{"formula": "Sr3InP3", "sg": "Pnma", "xc": "r2SCAN+rVV10", "formation enthalpy [eV/atom]": -1.17}
{"formula": "Gd2S3-type O3Sc2", "case": "neutral Sc monovacancy, 4c site (0.18, 0.25, 0.2), under Sc-rich conditions", "xc": "r²SCAN", "formation energy before relaxation [eV]": 14.49}
{"formula": "TiIrAu", "sg": "Cmcm", "xc": "r²SCAN", "computed electronic band gap [eV]": 0.00}
{"formula": "LaNi5P3", "sg": "#63", "xc": "r²SCAN", "second-order elastic constant C11 [GPa]": 275, "second-order elastic constant C12 [GPa]": 98.3, "second-order elastic constant C13 [GPa]": 127, "second-order elastic constant C22 [GPa]": 325, "second-order elastic constant C23 [GPa]": 115, "second-order elastic constant C33 [GPa]": 283}
{"formula": "C10H10N5O6V", "sg": "#2", "xc": "r2SCAN+rVV10 shifted to the HSE06 gap", "index of refraction at 27° to the a-axis for a wavelength of 589 nm": 1.72, "principal index of refraction at λ = 589 nm with vibration direction 34° from c": 1.80, "n (λ = 589 nm, E at 29° to b)": 1.94}
{"formula": "La2Sn2Y3", "sg": "#12", "xc": "r²SCAN", "g(EF) [per eV per atom]": 0.54}
{"formula": "thiospinel Co2NiS4", "xc": "r²SCAN", "bulk resistivity at room temperature [micro-ohm cm]": 45.0, "experimental value": "resistivity = 800 μΩ cm (295 K, room-temperature literature value)"}
{"formula": "B2IrMo2", "sg": "#71", "xc": "r²SCAN", "interband ε2 at 0.5 eV": 58, "interband ε2 at 0.75 eV": 60, "interband ε2 at 1 eV": 45, "interband ε2 at 1.25 eV": 42, "interband ε2 at 1.5 eV": 40, "interband ε2 at 2 eV": 27}
{"formula": "Mg2Rh5AgB2", "sg": "P4/mbm", "xc": "r²SCAN", "occupation n_4d per Rh atom": 8.4, "occupied Rh 4d band center relative to the Fermi level [eV]": -2.54, "occupation n_4d per Ag atom": 9.7, "occupied Ag 4d band center relative to the Fermi level [eV]": -4.63, "occupation n_2p per B atom": 2.4, "occupied B 2p band center relative to the Fermi level [eV]": -4.50}
{"formula": "F6Fr2InNa", "sg": "#225", "xc": "GGA-PBEsol", "remark": "without LO-TO splitting", "maximum zone-center phonon frequency (no LO-TO splitting) [cm⁻¹]": 458}
{"formula": "B3CsO7Si", "sg": "#33", "xc": "r2SCAN shifted to the HSE06 gap", "n (E ∥ a, λ = 589 nm)": 1.54, "n (E ∥ b, λ = 589 nm)": 1.57, "refractive index n in the crystallographic c direction at λ = 589 nm": 1.57}
{"formula": "Al2GeSe", "sg": "#122", "case": "Ge-on-Se antisite defect, in the growth environment that most promotes this defect", "xc": "r2SCAN with HSE06 band edges", "remark": "further charges may be stable", "formation energy at the VBM for charge state +2 [eV]": 1.47, "formation energy at the VBM for charge state 0 [eV]": 1.31, "formation energy at the VBM for charge state -1 [eV]": 2.00, "formation energy at the VBM for charge state -2 [eV]": 3.08}
{"formula": "Tm3Pt4", "sg": "R-3", "xc": "r²SCAN", "g(EF) [per eV per atom]": 0.32}
{"formula": "orthorhombic BeN2Si", "xc": "HSEsol", "elastic tensor component C33 [GPa]": 553, "elastic tensor component C44 [GPa]": 168, "elastic tensor component C66 [GPa]": 195}
{"formula": "w-AlN", "xc": "r2SCANh", "remark": "without LO-TO splitting", "maximum zone-center phonon frequency (no LO-TO splitting) [cm⁻¹]": 750, "experimental value": "AlN (F-43m): highest zone-centre phonon = 646 cm⁻¹ (film, infrared spectroscopic ellipsometry)"}
{"formula": "AuGaLa2", "sg": "#38", "xc": "r²SCAN", "average partial charge on lanthanum by Bader partitioning [e]": 1.37, "average partial charge on gold by Bader partitioning [e]": -1.60, "average partial charge on gallium by Bader partitioning [e]": -1.15}
{"formula": "MgS3Se2Zn4", "sg": "#119", "case": "in the unit cell of CdZn4S3Se2", "xc": "GGA-PBEsol", "Debye temperature from elastic constants [K]": 306.0}
{"formula": "Al9BaPd2", "sg": "#191", "xc": "GGA-PBEsol", "density of states within about 0.4 eV of the Fermi energy [states/eV per atom]": 0.360}
{"formula": "As2Co2O8Sr", "sg": "#2", "xc": "r2SCAN+U", "zz component of the Sr electric-field-gradient tensor in its principal axis system [×10²¹ V/m²]": -7.27, "asymmetry parameter of the electric field gradient at Sr": 0.97, "magnitude of CQ(Sr) [MHz]": 53.6, "highest nuclear quadrupole resonance frequency of strontium [MHz]": 8.22}
{"formula": "CuIrY", "sg": "#74", "xc": "r²SCAN", "interband ε2 at 0.5 eV": 48, "interband ε2 at 0.75 eV": 59, "interband ε2 at 1 eV": 42, "interband ε2 at 1.25 eV": 26, "interband ε2 at 1.5 eV": 28, "interband ε2 at 2 eV": 27}
{"formula": "AuCl", "sg": "#138", "xc": "r²SCAN", "G [GPa]": 5, "Young's modulus of elasticity [GPa]": 13}
{"formula": "Br3ClSr4Te2", "sg": "#8", "xc": "r2SCAN+D3(BJ)", "calculated density [g/cc]": 4.275, "average nearest-neighbor distance [Å]": 3.074, "lattice constant a [Å]": 18.97, "lattice parameter b [Å]": 4.810, "lattice constant c [Å]": 8.348, "interaxial angle β in the conventional cell [deg]": 116.0}
{"formula": "AsNaZn", "sg": "#129", "xc": "r²SCAN", "formation enthalpy [eV/atom]": -0.54}
{"formula": "Cs4Np3PaS12", "sg": "#229", "xc": "r2SCAN+rVV10", "formation enthalpy [eV/atom]": -1.61}
{"formula": "Ce2HN5W2", "sg": "#38", "xc": "HSE", "computed electronic band gap [eV]": 0.00}
{"formula": "Cd3Sn2Te5", "sg": "#166", "xc": "GGA-PBEsol", "volume [Å³ per atom]": 28.6}
{"formula": "ScMg5Pd2", "sg": "Immm", "xc": "r²SCAN", "ρλ product along the least favorable axis [×10⁻¹⁶ Ω m²]": 12.9}
{"formula": "MgN4ScTa2", "sg": "#10", "xc": "r²SCAN", "bare intraband plasma frequency ħω_p [eV]": 5.84, "lowest principal unscreened plasma frequency [eV]": 4.02, "first (lowest) plasmon energy [eV]": 16.01, "plasmonic quality factor −ε1/ε2 at 633 nm": 0.46, "solar absorptance αs (opaque) [%]": 38, "VLT (10 nm film) [%]": 63}
{"formula": "SrGaTaO5", "sg": "C2/c", "case": "Li on Sr's site", "xc": "r2SCAN with HSE06 band edges", "ZPL energy for electron capture by the 0 charge state [eV]": 4.01, "structural relaxation energy after a defect of charge 0 captures an electron [eV]": 1.45, "mean energy of the phonons coupled to electron capture by a center of charge 0 [meV]": 52, "lower bound on the HR factor for electron capture at charge 0": 27.9, "configuration-coordinate crossing-point barrier for electron capture by the 0 charge state [eV]": 1.13, "emission peak energy for radiative electron capture in charge state 0 [eV]": 2.56}
{"formula": "SrCuNb2O6F", "sg": "I-4m2", "case": "electrons", "xc": "r2SCAN + SOC", "remark": "The undoped crystal's own electrons and holes change the coefficient by 10 μV/K or more up to 10¹⁹ per cm³ at 300 K, up to 10²⁰ at 600 K and up to 10²⁰ at 900 K, and the second set's often at heavier doping and lower temperature too. Those values hang on the gap, and on giving electrons and holes the same relaxation time. r2SCAN usually makes a gap too narrow. HSE06 gives these bands a gap of 1.28 eV", "maximum S²σ/τ at 300 K [×10¹⁰ W/(m K² s)]": 11, "maximum S²σ/τ at 600 K [×10¹⁰ W/(m K² s)]": 21, "maximum S²σ/τ at 900 K [×10¹⁰ W/(m K² s)]": 29}
{"formula": "TiZnAl", "sg": "P63/mmc", "xc": "LDA", "volume [Å³ per atom]": 14.7}
{"formula": "TaPt3 on Ge(111)", "xc": "r²SCAN", "γ_int [J m⁻²]": 0.78}